DFT results

r2SCAN+rVV10 predicts that Bi4V2O11 in P1 has an elastic stiffness constant C44 of 20.5 GPa, an elastic stiffness constant C55 of 17.5 GPa, an elastic stiffness constant C66 of 16.1 GPa, an elastic stiffness constant C14 of 4.3 GPa, an elastic stiffness constant C15 of -3.4 GPa and an elastic stiffness constant C16 of -2.5 GPa.
DD-RSH-CAM predicts that O vacancy in Bi14O16(SeO4)5 in C2 (site 4c at 0.23 0.22 0.31) (remark: further charges may be stable) has a trap level Et − Ev (0/+2) of 3.35 eV and a trap depth Ec − Et (0/+2) of 1.39 eV.
DFT (r2SCAN) predicts that LaMg3P3 in R-3 has a number of electrons in occupied 5d states per La atom of 1.9, a number of electrons in occupied 4f states per La atom of 0.2, a mean energy of the filled lanthanum 4f states measured from the valence band edge of -1.07 eV, a number of electrons in occupied 3p states per P atom of 4.7 and a mean energy of the filled phosphorus 3p states measured from the valence band edge of -1.69 eV.
DFT (r2SCAN) gives PtAu2Sn3 in R-3c a number of electrons in occupied 5d states per Pt atom of 9.1, a barycentre of the filled part of the Pt 5d band referenced to the Fermi energy of -3.55 eV, a number of electrons in occupied 5d states per Au atom of 9.6, a barycentre of the filled part of the Au 5d band referenced to the Fermi energy of -5.32 eV, a number of electrons in occupied 5s states per Sn atom of 1.6 and a barycentre of the filled part of the Sn 5s band referenced to the Fermi energy of -7.35 eV.
DFT (r2SCAN) gives BaMgZn4Al2 in R-3m a ΔEf of -0.13 eV per atom.
HSE06+D3 gives orthorhombic SiS2 in Ibam an atomic volume of 26.1 A^3/atom. When SiS2 (Ibam) is measured, the volume is 24.96 Å³/atom (diffraction).
DFT (r2SCAN) predicts that CaLa2Ga in Cmcm has a plasma frequency of 2.19 eV, an rms band velocity at the Fermi level of 2.70 ×10⁵ m/s, a product of electrical resistivity ρ and carrier mean free path λ of 29.8 ×10⁻¹⁶ Ω m², a smallest principal plasma frequency of 1.22 eV, a largest principal plasma frequency of 2.87 eV and a resistivity scaling figure of merit ρλ for the best axis of 18.2 ×10⁻¹⁶ Ω m².
r2SCAN+rVV10 predicts that Hg2InBi5 in Cm has a Vzz at the In nucleus of 5.83 ×10²¹ V/m², an In quadrupolar asymmetry parameter ηQ of 0.71, an In quadrupolar coupling magnitude of 109 MHz and a max. NQR freq. (In) of 17.4 MHz.
DFT (r2SCAN) predicts that SrAu6Zn3 in P2_1/c has an average Bader charge of Sr of 1.46 e, an average Bader charge of Au of -0.50 e and an average Bader charge of Zn of 0.51 e.
DFT (r2SCAN) predicts that PtGa8O8 in Fm-3m has a number of electrons in occupied 5d states per Pt atom of 8.8, a mean energy of the filled platinum 5d states measured from the valence band edge of -2.85 eV, a number of electrons in occupied 4s states per Ga atom of 0.8, a mean energy of the filled gallium 4s states measured from the valence band edge of -5.32 eV, a number of electrons in occupied 4p states per Ga atom of 1.1 and a mean energy of the filled gallium 4p states measured from the valence band edge of -3.69 eV.
DFT (r2SCAN) predicts that TiCoAs in Pnma has an average Bader charge of Ti of 1.40 e, an average Bader charge of Co of -0.28 e and an average Bader charge of As of -1.13 e.
HSE06 with spin-orbit coupling where it matters, at 300 K predicts that Mg2InPSe2 in Imm2 has a HSE06 hole DOS mass of 1.43 mₑ.